Calculated properties

1. GeBi₂SeTe₃, free-standing 2D crystal, bilayer, twist angle 180°, Se above subsurface Te: PET-MAD-S 1.6 (machine-learned potential) (remark: doubtful: it includes the strain energy of another functional's geometry) binding energy per unit area between the two layers 0.118 J/m2
2. MnB₄ (manganese tetraboride) (P2₁/c, no. 14), spin polarisation off: DFT-r2SCAN K_0 285 GPa; vs experiment: MnB4 (monoclinic, Peierls-distorted, P21/c): bulk modulus = 254 GPa (synchrotron powder X-ray diffraction in diamond anvil cell)
3. hexagonal trilithium phosphide: DFT-PBEsol volume per atom 14.3 Å³ per atom; vs experiment: volume = 14.63 Å³/atom (167 K, diffraction)
4. NbSe₂ (niobium(IV) selenide) (P6₃/mmc, no. 194), free-standing 2D crystal, 2 layers thick: PBE+D3(BJ) cleavage energy E_cl 0.68 J/m2
5. Ba₃V₄O₁₂ (Cmm2, no. 35): r2SCANh volume per atom 13.2 Å³ per atom
6. Zn₂BeMoN₄ (Pmn2₁, no. 31): DFT-HSE06 calculated minimum direct band gap 3.51 eV, mass density 5.54 g/cm³, energy above the lowest-energy combination of other phases 56 meV per atom
7. PbZn₂SnO₆ (R3̄, no. 148): r2SCAN+rVV10 calculated bandgap energy 1.11 eV
8. ordered CaTe₀.₂₅S₀.₇₅ (Pm3̄m, no. 221): DFT-PBEsol calculated bandgap energy 1.87 eV